First-principles data

## NaCl-type LaN
DFT (PBE) results
bulk modulus: 122 GPa
experiment: bulk modulus 135.5 GPa (powder, high-pressure XRD)

## K2CuGaP2 (space group Ibam)
HSE06 hybrid DFT results
calculated least direct gap: 1.03 eV

## Rb2AuScI6 (space group Fm-3m)
r2SCAN+rVV10 results
energy of formation: -1.17 eV per atom

## SbSiSeS2 (space group P-1)
rev-vdW-DF2 results
exfoliation energy: 17.5 meV/Å²

## NbW2MoSe8 (space group Pmm2)
GFN1-xTB (tight binding) results
calculated band gap: 0.00 eV

## ordered CsCl0.5Br0.5 (space group Fm-3m)
DFT (PBEsol) results
static permittivity: 8.6

## TiNiSi (space group P-62m), compare: structure
LDA against the same structure results
energy in LDA above the lower structure in its try's report: 42 meV per atom

## rutile VO2
r2SCAN meta-GGA results
shear modulus: 120 GPa
Young's modulus: 310 GPa